Formula & Symmetry & Case & Method & Remark & Result & experimental value \\
\hline
Ni2TiO4 & Fd-3m & neutral O vacancy, O-rich & DFT (r2SCAN) & - & formation energy E$_{f}$ 5.28 eV & - \\
beta-Si$_{3}$N$_{4}$ & - & C$_{Si}$–Ge$_{Si}$ center & hybrid DFT (HSE06) & the host may rearrange around C_Si–Ge_Si(-4); some electrons of C_Si–Ge_Si(-4) may be the host's own; C_Si–Ge_Si(-4) may not be converged & complex binding energy (> 0 is attractive) for C$_{Si}^{-2}$ + Ge$_{Si}^{-2}$ → (C$_{Si}$-Ge$_{Si}$)$^{-4}$ -0.40 eV & - \\
P6$_{3}$/mcm Ta$_{5}$N$_{6}$(0001) grown on I4/mcm SrS$_{2}$(001) & - & - & r²SCAN+rVV10 & this method failed a lab check: work of separation & work of separation per unit area 3.39 J m-2 & - \\
beta-SrHfS$_{3}$ & - & Cl$_{S}$, 4c position, (x, y, z) = (0.48, 0.25, 0.59), growth chemical potentials minimizing the defect's E$_{form}$ & r²SCAN with HSE06 band edges & - & defect formation energy ΔH$_{D}$,q (q = +1, E$_{F}$ = E$_{V}$) -1.54 eV; defect formation energy ΔH$_{D}$,q (q = 0, E$_{F}$ = E$_{V}$) 0.78 eV & - \\
hexagonal La$_{2}$PtIn$_{3}$ intermetallic & P6$_{3}$/mmc & - & DFT (r2SCAN) & - & average volume per atom 24.7 Å³/atom & - \\
Ti6IrPt & Pm-3 & - & DFT (r2SCAN) & - & imaginary part of the interband dielectric function at 0.5 eV 94; imaginary part of the interband dielectric function at 0.75 eV 61; imaginary part of the interband dielectric function at 1 eV 41; imaginary part of the interband dielectric function at 1.25 eV 40; imaginary part of the interband dielectric function at 1.5 eV 41; imaginary part of the interband dielectric function at 2 eV 27 & - \\
monoclinic CaTeO$_{4}$ & P2/c & - & DFT (r2SCAN) & - & shear modulus 51.9 GPa; E 134 GPa; Poisson's ratio σ 0.29; theoretical density 4.88 g/cm^3; incompressibility K 106 GPa; universal anisotropic index 1.3 & - \\
LaPd2Al2 & P4/nmm & (001) surface, ending in Pd over 2 Al & DFT (r2SCAN) & - & work function Φ 4.10 eV & - \\
Zr4Co3Rh & Pm & - & DFT (r2SCAN) & - & Zr–Co nearest-neighbor distance 2.53 Å; Zr–Rh nearest-neighbor distance 2.62 Å & - \\
orthorhombic rubidium vanadium bromide (RbVBr$_{5}$) & Imm2 & - & r²SCAN+U+rVV10 & - & V–Br nearest-neighbor distance 2.34 Å; Rb–Br nearest-neighbor distance 3.32 Å & - \\
SnS2 & Pna21 & - & DFT-PBEsol & without LO-TO splitting & highest phonon wavenumber at q = 0 (without LO–TO splitting) 360 cm-1 & SnS2 (P-3m1): highest zone-centre phonon 339 cm⁻¹ (single crystal, room-temperature far-infrared reflectivity) \\
orthorhombic ScB$_{2}$C$_{2}$ & Pbam & - & DFT (r2SCAN) & without LO-TO splitting & highest phonon wavenumber at q = 0 (without LO–TO splitting) 1219 cm-1 & - \\
orthorhombic Hf$_{5}$Nb$_{3}$ intermetallic & Pmmn & - & DFT (r2SCAN) & - & theoretical density 11.72 g/cm^3; energy relative to competing phases 61 meV per atom; E$_{coh}$ 6.33 eV/atom; DOS(E$_{F}$) 0.99 per eV per atom & - \\
Fm$\bar{3}$m NaCl(110) grown on Pnma GeS(100) & - & - & r²SCAN+rVV10 & - & work of separation per unit area 0.269 J m-2; closest atomic contact across the interface 3.04 Å; interfacial dipole shift 0.0936 eV & - \\
monoclinic silver nickel rhodium oxide (Ag$_{2}$Ni$_{2}$RhO$_{6}$) & C2/m & - & hybrid DFT (HSE06) & - & theoretical minimum direct band gap 0.64 eV & - \\
monoclinic Ba$_{2}$Co$_{2}$ClF$_{7}$ & P2$_{1}$/m & T = 300 K & r²SCAN+U & - & lattice heat conductivity 1.2 W/(m·K); lattice thermal conductivity κ$_{pure}$ of isotopically pure material 1.2 W/(m·K); lattice thermal conductivity of a polycrystal with 100 nm grains 1.1 W/(m·K); lattice component of thermal diffusivity 0.50 mm²/s; volumetric heat capacity at constant volume 2.35 MJ/(m³ K); heat-capacity-weighted relative anharmonic linewidth (% of phonon frequency) 7.6 & - \\